{"compound": "La2AlTe", "space_group": "R-3m", "method": "DFT-r2SCAN", "calculated band gap [eV]": 0.0}
{"compound": "double perovskite La2MgSnO6", "method": "DFT-HSE06", "electronic part of the relative permittivity (ε_el)": 4.02, "optical index n": 2.00, "Δn": 0.034, "sub-gap reflectivity R": 0.112, "electronic polarizability [Å³ per formula unit]": 15.5}
{"compound": "YMg2Ag3", "space_group": "P4/mmm", "method": "DFT-r2SCAN", "Bader volume averaged over Y sites [Å³]": 16.8, "Bader volume averaged over Mg sites [Å³]": 6.6, "Bader volume averaged over Ag sites [Å³]": 30.0}
{"compound": "Li2PdAl", "space_group": "F-43m", "method": "DFT-r2SCAN", "incompressibility [GPa]": 73}
{"compound": "RbKPaO4", "space_group": "I4mm", "method": "DFT-HSE06", "max abs(m) in O atomic spheres [μB]": 0.33, "max abs(m) in Pa atomic spheres [μB]": 0.13}
{"compound": "B33 ZrNi", "method": "HSE06+D3", "ΔH_f [eV per atom]": -0.5, "lab value": "formation enthalpy -101 kJ/mol (by direct synthesis calorimetry)"}
{"compound": "NbTl/a-Al2O3 interface", "method": "DFT-r2SCAN", "remark": "a learned potential made the glass", "Φ_m,vac (separated metal slab) [eV]": 3.76, "W_sep (unrelaxed) [J m-2]": 0.475}
{"compound": "Pu2SeF4", "space_group": "R-3m", "method": "DFT-r2SCAN", "conduction-band effective mass [m₀]": 4.80}
{"compound": "BaSrAu2In2", "space_group": "P-3m1", "method": "DFT-r2SCAN", "luminous transmittance T_lum for a 10 nm thin film [%]": 44, "width of the energy range where the principal components of Re ε differ in sign [eV]": 0.00, "average interband contribution to Im(ε) in the 800–2500 nm range": 24}
{"compound": "Ba2NiGe", "space_group": "R3m", "method": "PET-OMat-S (machine-learned potential)", "C11 [GPa]": 37.91, "C12 [GPa]": 12.08, "C13 [GPa]": -0.17, "C33 [GPa]": -0.20, "C44 [GPa]": -0.04}
{"compound": "LiOH·H2O", "space_group": "C2/m", "method": "r2SCAN+rVV10", "energy above the convex hull [meV/atom]": 0.0, "cohesive energy per atom [eV per atom]": 3.78, "ρ_calc [g cm⁻³]": 1.59, "lab value": "density 1510 kg/m³ (monoclinic, 298 K)"}
{"compound": "Ce2PaHfN4", "space_group": "P2/m", "method": "DFT-HSE06", "max abs(m) in Ce atomic spheres [μB]": 0.92}